Calculated properties

Within r2SCAN+rVV10, RbTlPbBr₆ (space group P312) is found to have an energy of formation of -1.03 eV per atom. Within r²SCAN, Ba₄Ta₂O₉ (space group C2/c) is found to have an energy of formation of -3.21 eV per atom. Within r²SCAN, TlBiO₂ (space group P2/c) is found to have an energy of formation of -1.05 eV per atom. Within r²SCAN, Sc₇In₃N₂ (space group Cmmm) is found to have an energy of formation of -1.12 eV per atom. Sc₄FeZn₃ (space group P4/mmm) was studied in r²SCAN, where its energy of formation equals -0.29 eV per atom. Within r2SCAN+rVV10, antimony selenoiodide (space group P2₁/m) is found to have an energy of formation of -0.33 eV per atom. As measured, SbSeI (Pnma) has a formation enthalpy of -77.31 kJ/mol (powder, 298 K, electromotive force). Within r²SCAN, indium tantalate (space group C2/m) is found to have an energy of formation of -2.58 eV per atom. Within r2SCAN+rVV10, bismuth tellurobromide (space group Pmmn) is found to have an energy of formation of -0.47 eV per atom. As measured, BiTeBr (P3m1) has a formation enthalpy of -127.2 kJ/mol, or -0.4394 eV/atom (298 K, from decomposition vapour pressure data). Within r²SCAN, La₂VN₂ (space group C2/m) is found to have an energy of formation of -1.21 eV per atom. silicon telluride (space group C2/c) was studied in r²SCAN, where its energy of formation equals -0.11 eV per atom. Experiment gives Si2Te3 (P-31c) a formation enthalpy of -18.6 kcal/mol (298 K). Within r2SCAN+rVV10, Ca3Ni2Sn7 (space group Cmmm) is found to have an energy of formation of -0.47 eV per atom. Sc₂FeAg (space group P4/mmm) was studied in LDA, where its energy of formation equals -0.32 eV per atom. Within r²SCAN, Na2Ga2O2SSe (space group Pm) is found to have an energy of formation of -1.57 eV per atom. Within MACE-MPA-0 (machine-learned potential), In₂Al₂PSb₂As (space group Pmm2) is found to have an energy of formation of -0.23 eV per atom. Within r2SCAN+rVV10, La₄Pd₃Te (space group P6₃/mmc) is found to have an energy of formation of -0.99 eV per atom. Within HSE06, VCuSe2 (space group P63mc) is found to have an energy of formation of -0.58 eV per atom. Ga₂SbSe₄ (space group P4/nnc) was studied in r2SCAN+rVV10, where its energy of formation equals -0.57 eV per atom. Within r2SCAN+U, KGdNiO₃ (space group Cmcm) is found to have an energy of formation of -2.21 eV per atom. WCrCo₂ (space group P4/mmm) was studied in r²SCAN, where its energy of formation equals 0.23 eV per atom. Within r²SCAN, BaCa7Ta12O38 (space group R3) is found to have an energy of formation of -3.19 eV per atom. Within optB86b-vdW, LaBi₂Te₄I (space group R3m) is found to have an energy of formation of -0.65 eV per atom. Within r²SCAN, Ca2MgZn3Sn4 (space group P-4m2) is found to have an energy of formation of -0.35 eV per atom. PrPtSb (space group P63mc) was studied in r²SCAN, where its energy of formation equals -1.27 eV per atom. Na8SeS3 (space group Pm-3m) was studied in optB88-vdW (remark: doubtful: it includes the strain energy of another functional's geometry), where its energy of formation equals -1.22 eV per atom. Within r²SCAN, Mg₂Co₅GeB₂ (space group P4/mbm) is found to have an energy of formation of -0.20 eV per atom. La₂FePtO₆ (space group P1̄) was studied in r2SCAN+U, where its energy of formation equals -2.51 eV per atom. Sr₂CaPt₄Sb₃ (space group P4̄m2) was studied in r²SCAN, where its energy of formation equals -0.93 eV per atom. Ca₁₄Si₁₉ (space group R3̄c) was studied in r²SCAN, where its energy of formation equals -0.53 eV per atom. In experiments on it, the formation enthalpy is -1465 kJ/mol (powder, 298 K, Knudsen effusion mass spectrometry and microbalance). Within r²SCAN, Ta₂Mo₄Ga₃C₃ (space group C2/c) is found to have an energy of formation of -0.28 eV per atom. Co2UN2 (space group I41/amd) was studied in r²SCAN, where its energy of formation equals -0.49 eV per atom. Cs₂PbBr₆ (space group Fm3̄m) was studied in LDA (remark: doubtful: it includes the strain energy of another functional's geometry), where its energy of formation equals -1.40 eV per atom. Within BEEF-vdW, BaMnFeP₂ (space group I4̄m2) (remark: doubtful: it includes the strain energy of another functional's geometry) is found to have an energy of formation of -0.78 eV per atom.